Heusler Pd<sub>2</sub>ScSn (Fm-3m, #225) was studied in rev-vdW-DF2, where its volume equals 18 Å³ per atom. Measurements on it find a volume of 17.19 Å³/atom (diffraction).